Simulation summary

Formula, Symmetry, System, Method, Result, measured
ZrTi2C3, I4/mmm, -, PBEsol, energy of formation -0.85 eV per atom, -
CrFeSi2, P21, "double counting: fixed, kelvin: 600", PBEsol+DMFT at 600 K with a fixed double counting, "magnetic ions' share of the states at the poorer edge of the gap by DMFT, taken as 0 if there is no gap or a wide band sets it 0.0 %", -
ScGaPAs, R3m, on the lattice of InGaPAs, PBEsol, elastic constant C33 113.6 GPa; elastic constant C44 0.64 GPa; Poisson's ratio (Hill average) 0.445, -
β-GaO(OH), Pmn21, -, r2SCAN+rVV10, density 5.47 g/cm³; energy above competing phases 10 meV/atom; cohesive energy 4.54 eV/atom, "GaO(OH) (orthorhombic, Pnma): density = 5.2 g/cm³"
(H₃O)Cl·H₂O, "Pm, No. 6", -, optB86b-vdW, volume 10.6 Å³ per atom, H5ClO2 (P21/c): volume = 9.90 Å³/atom (diffraction)
HfTaC₂, "P4/mmm, No. 123", -, PET-MAD-S 1.6 (machine-learned potential), elastic constant C44 118.9 GPa; Poisson's ratio (Hill average) 0.230; longitudinal speed of sound in a polycrystal 5.766 km/s; transverse speed of sound in a polycrystal 3.414 km/s; elastic Debye temperature 495.9 K, -
LiTe₃, "R3̄m, No. 166", -, optB86b-vdW, energy of formation -0.21 eV per atom, -
SnCdPt₄Na₄, "C2, No. 5", -, r²SCAN, volume 22.0 Å³ per atom, -
Mn2ScO4F, R-3m, -, r2SCAN+U, density 4.26 g/cm³; energy above competing phases 130 meV/atom, -
LiAlSi, F-43m, -, PBEsol, lowest optical phonon at the zone centre (negative if imaginary) 348.7 cm⁻¹, -
BiAuK₂, "Cmcm, No. 63", -, r2SCAN+rVV10, volume 34.4 Å³ per atom, -
tetragonal zinc fluoride, -, at a pressure of 6 GPa, LDA, theoretical smallest direct gap 3.425 eV, ZnF2 (P42/mnm) at ambient pressure: band gap = 7.0 eV